Q: What unit cell volume has been measured for C3H4O3N (C2/c, Z = 8, 123 K, diffraction)?
A: 808 Å³.

Q: What unit cell volume has been measured for HgCl (I4/mmm, 8 atoms per cell, diffraction)?
A: 217.2 Å³.

Q: What unit cell volume has been measured for LiCa2Mn2Si5HO15 (P-1, Z = 2, 293 K, diffraction)?
A: 584.7 Å³.

Q: What unit cell volume has been measured for C8H4FNO (P21/c, 60 atoms per cell, 100 K, diffraction)?
A: 609.1 Å³.

Task: give the experimental result for K2CeN6O18 (P-3, Z = 3, 293 K, diffraction).
Answer: unit cell volume 1063 Å³

Task: give the experimental result for C14H10O6U (C2/m, Z = 2, 296 K, diffraction).
Answer: unit cell volume 703.3 Å³

Q: What unit cell volume has been measured for InP2H9N2O8 (Fdd2, Z = 8, 295 K, diffraction)?
A: 1561 Å³.

Task: give the experimental result for AgSbF6 (Ia-3, 64 atoms per cell, diffraction).
Answer: unit cell volume 955.7 Å³

Q: What unit cell volume has been measured for ThCu6 (Pnma, 28 atoms per cell, diffraction)?
A: 416.5 Å³.

Task: give the experimental result for ZrPt3 (Pm-3m, Z = 1, diffraction).
Answer: unit cell volume 63.52 Å³

Q: What unit cell volume has been measured for WO3 (Pnma, 32 atoms per cell, diffraction)?
A: 430.9 Å³.

Q: What unit cell volume has been measured for CaH2 (Pnma, 12 atoms per cell, 293 K, diffraction)?
A: 146.8 Å³.

Q: What unit cell volume has been measured for CeAl2Pt3 (P6/mmm, Z = 1, diffraction)?
A: 106.5 Å³.

Q: What unit cell volume has been measured for SiBr4 (Pa-3, Z = 8, 237 K, diffraction)?
A: 1396 Å³.

Task: give the experimental result for Tb2Tl (P63/mmc, 6 atoms per cell, diffraction).
Answer: unit cell volume 165.9 Å³

Q: What unit cell volume has been measured for LaAlO3 (R-3c, hexagonal axes, Z = 6, neutron powder diffraction)?
A: 326.8 Å³.